amorphous (B₂O₃)₀.₃₂₈(SiO₂)₀.₅₀₇(Na₂O)₀.₁₆₄
functional: r2SCAN+rVV10
remark: a learned potential made the glass
longitudinal sound velocity: 4.72 km s⁻¹
shear sound velocity: 2.71 km s⁻¹

cubic Laves phase Zn₂Zr
functional: PBEsol
longitudinal sound velocity: 5.20 km s⁻¹
transverse sound speed cT: 2.94 km s⁻¹
ΘD: 386 K
observed: Debye temperature = 327 K (cubic Laves, MgCu2 type, calorimetric, low-temperature heat capacity)

corundum-type Ti2O3 (R-3c)
functional: rVV10
longitudinal sound velocity: 8.57 km s⁻¹
transverse sound speed cT: 4.36 km s⁻¹
ΘD: 661 K
observed: longitudinal speed of sound = 8.535 km/s (α-Al2O3 type, 296 K, Hill average of single-crystal constants, ultrasonic pulse), transverse speed of sound = 4.543 km/s (α-Al2O3 type, 296 K, Hill average of single-crystal constants, ultrasonic pulse), Debye temperature = 691.7 K (α-Al2O3 type (trigonal), single crystal, 296 K, from elastic constants, from Hill average moduli, ultrasonic pulse)

amorphous Si₀.₅₃Ca₀.₂₃B₀.₁₆Y₀.₀₈O₀.₈₄₂N₀.₅₃₈
functional: r2SCAN+rVV10
remark: a learned potential made the glass
longitudinal sound velocity: 6.50 km s⁻¹
shear sound velocity: 3.50 km s⁻¹

amorphous Si67B28P5 oxide
functional: r2SCAN+rVV10
remark: a learned potential made the glass
longitudinal sound velocity: 5.11 km s⁻¹
shear sound velocity: 3.03 km s⁻¹

In₃Ru (P4₂/mnm)
functional: r2SCAN+rVV10
longitudinal sound velocity: 4.55 km s⁻¹
transverse sound speed cT: 2.57 km s⁻¹
ΘD: 302 K
observed: Debye temperature = 258 K (single crystal, calorimetric, specific heat)

amorphous B₀.₆₃Ca₀.₃₇O₀.₈₉₂N₀.₂₈₂
functional: r2SCAN+rVV10
remark: a learned potential made the glass
longitudinal sound velocity: 5.97 km s⁻¹
shear sound velocity: 2.98 km s⁻¹

211 MAX phase AlTi₂C
functional: vdW-DF3-opt2
longitudinal sound velocity: 8.56 km s⁻¹
transverse sound speed cT: 5.36 km s⁻¹
ΘD: 733 K
observed: longitudinal speed of sound = 8500 m/s (211 MAX phase), transverse speed of sound = 5.3 km/s (by ultrasonic pulse echo, on a polycrystal), Debye temperature = 741 K (211 MAX phase, from elastic constants)

zinc-blende AlP (F-43m)
functional: MS2
longitudinal sound velocity: 8.31 km s⁻¹
transverse sound speed cT: 4.74 km s⁻¹
ΘD: 569 K
observed: Debye temperature = 687 K (300 K)

1T-CrTe₂ (P3̄m1)
functional: PBE+U
longitudinal sound velocity: 2.63 km s⁻¹
transverse sound speed cT: 0.981 km s⁻¹
ΘD: 105 K

Ni₃MgC (Pm3̄m)
functional: optB86b-vdW
longitudinal sound velocity: 6.32 km s⁻¹
transverse sound speed cT: 2.95 km s⁻¹
ΘD: 432 K
observed: Debye temperature = 280 K (polycrystal, calorimetric, relaxation calorimetry)

PdPb2 (I4/mcm)
functional: revPBE
longitudinal sound velocity: 2.62 km s⁻¹
transverse sound speed cT: 1.14 km s⁻¹
ΘD: 130 K
observed: Debye temperature = 147 K (single crystal, calorimetric, normal-state low-temperature specific heat)

amorphous (SiO₂)₀.₅₉(Al₂O₃)₀.₁₀₂(B₂O₃)₀.₁₀₂(MgO)₀.₂₀₅
functional: r2SCAN+rVV10
remark: a learned potential made the glass
longitudinal sound velocity: 6.06 km s⁻¹
shear sound velocity: 3.47 km s⁻¹

amorphous B51Si49 oxide
functional: r2SCAN+rVV10
remark: a learned potential made the glass
longitudinal sound velocity: 4.75 km s⁻¹
shear sound velocity: 2.73 km s⁻¹

chalcopyrite SnCdAs₂
functional: BEEF-vdW
longitudinal sound velocity: 3.72 km s⁻¹
transverse sound speed cT: 2.04 km s⁻¹
ΘD: 215 K
observed: transverse speed of sound = 2.06 km/s, Debye temperature = 234 K (chalcopyrite, calorimetric, 0 K value, low-temperature specific heat)

hexagonal close-packed Zn
functional: PBEsol
longitudinal sound velocity: 4.36 km s⁻¹
transverse sound speed cT: 2.43 km s⁻¹
ΘD: 326 K
observed: longitudinal speed of sound = 4.21 km/s (polycrystal, 295 K), transverse speed of sound = 2440 m/s (rolled), Debye temperature = 235 K (representative value)